Calculated properties

BaCu2Al (space group No. 194) / r2SCAN meta-GGA / intrinsic resistivity at 300 K: 21.2 micro-ohm cm
Fe5SiB2 (space group No. 140) / DFT (PBEsol) / intrinsic resistivity at 300 K: 69.0 micro-ohm cm; vs lab value: resistivity 120 μΩ cm (polycrystal, 295 K)
TiWSi2 (space group No. 31) / DFT (PBEsol) / intrinsic resistivity at 300 K: 65.2 micro-ohm cm
Nb7As4 (space group No. 12) / DFT (PBEsol) / intrinsic resistivity at 300 K: 110.0 micro-ohm cm
TiMoSi4 (space group F222) / DFT (PBEsol) / intrinsic resistivity at 300 K: 24.0 micro-ohm cm
Pt7Cu (space group Fm-3m) / r2SCAN meta-GGA / intrinsic resistivity at 300 K: 9.7 micro-ohm cm
HfPdAs (space group No. 189) / PBEsol with spin–orbit coupling / intrinsic resistivity at 300 K: 97.0 micro-ohm cm
WV3C4 (space group P-6m2) / DFT (PBEsol) / intrinsic resistivity at 300 K: 47.5 micro-ohm cm
MgNi3B2 (space group Cccm) / r2SCAN meta-GGA / intrinsic resistivity at 300 K: 24.4 micro-ohm cm
Sc3CuAl7Ge (space group No. 47) / r2SCAN meta-GGA / intrinsic resistivity at 300 K: 12.1 micro-ohm cm
TiNiCuSi2 (space group I-4m2) / DFT (PBEsol) / intrinsic resistivity at 300 K: 16.6 micro-ohm cm
Pt7Zn (space group Fm-3m) / DFT (PBEsol) / intrinsic resistivity at 300 K: 8.8 micro-ohm cm
Sc2MgIr4In (space group No. 123) / r2SCAN meta-GGA / intrinsic resistivity at 300 K: 5.7 micro-ohm cm
Lu4O (space group No. 221) / r2SCAN meta-GGA / intrinsic resistivity at 300 K: 71.9 micro-ohm cm
Y4Rh7Sn6 (space group No. 229) / r2SCAN meta-GGA / intrinsic resistivity at 300 K: 39.0 micro-ohm cm
YbCdPb (space group P-62m) / r2SCAN meta-GGA / intrinsic resistivity at 300 K: 74.0 micro-ohm cm